When Tl₂FeSbO₆ [P1] is calculated with r²SCAN+U, the energy above hull is 178 meV/atom, the states at Fermi level is 0.19 per eV per atom, the unenhanced Sommerfeld coefficient is 4.5 mJ/(mol K²), the density is 8.78 g/cm³ and the formation energy with spin-orbit coupling is -1.182 eV/atom. In experiments on ZnCl2 (phase not stated), the heat capacity is 71.3 J/(mol K) (298 K). We ran r²SCAN+rVV10 on alpha-ZnCl₂ and found that its isochoric heat capacity (50 K) is 26.7 J/(mol K), its isochoric heat capacity (100 K) is 46.2 J/(mol K), its isochoric heat capacity (200 K) is 63.9 J/(mol K), its isochoric heat capacity (298 K) is 69.3 J/(mol K), its isochoric heat capacity (600 K) is 73.5 J/(mol K) and its isochoric heat capacity (1000 K) is 74.4 J/(mol K). When Ba3HfV2O9 [C2] is calculated with r²SCAN+U, the vibrational entropy (50 K) is 21 J/(mol K), the vibrational entropy (100 K) is 86 J/(mol K), the vibrational entropy (200 K) is 220 J/(mol K), the vibrational entropy (298 K) is 332 J/(mol K), the vibrational entropy (600 K) is 564 J/(mol K) and the vibrational entropy (1000 K) is 748 J/(mol K). Experiment gives BaPtSb (P-6m2) a Sommerfeld coefficient of 6.87 mJ/(mol K²) (by heat capacity, on single crystals). We ran r²SCAN+rVV10 on BaPtSb [I4₁md] and found that its energy above hull is 0.0 meV/atom, its cohesive energy is 4.79 eV/atom, its states at Fermi level is 0.49 per eV per atom, its unenhanced Sommerfeld coefficient is 3.48 mJ/(mol K²), its density is 8.77 g/cm³ and its formation energy with spin-orbit coupling is -1.043 eV/atom. When Sr4Ni3As [Pmm2] is calculated with PBEsol+DMFT, the electronic heat capacity coefficient γ is 13.472 mJ/(mol K²). We ran PBEsol+DMFT on Co₄Pd₄PtNi₄ [I4/m] and found that its electronic heat capacity coefficient γ is 412.8 mJ/(mol K²). We ran r²SCAN on Cr₂Rh [Fd3̄m] and found that its energy above hull is 248 meV/atom, its cohesive energy is 3.99 eV/atom, its states at Fermi level is 0.64 per eV per atom, its unenhanced Sommerfeld coefficient is 4.50 mJ/(mol K²) and its density is 9.44 g/cm³. When TiO2 (phase not stated) is measured, the standard entropy is 51 J/(mol K) (298 K). When TiO2 (rutile, P42/mnm) is measured, the Grüneisen parameter is 1.657 (298 K, thermal, from Hill average bulk modulus, resonance) and the heat capacity is 55 J/(mol K) (298.15 K). When TiO2 (tetragonal) is measured, the linear thermal expansion coefficient is 8.8 10⁻⁶/K. We ran GGA-PBEsol on TiO₂(B) (TiO2) and found that its lowest optical phonon at the zone centre (negative if imaginary) is 121.4 cm⁻¹, its mean linear thermal expansion coefficient at 300 K is 3.354 10⁻⁶/K, its mean Grüneisen parameter at 300 K is 0.750, its heat capacity at constant pressure at 300 K is 55.80 J/(mol K) and its entropy at 298.15 K is 50.85 J/(mol K).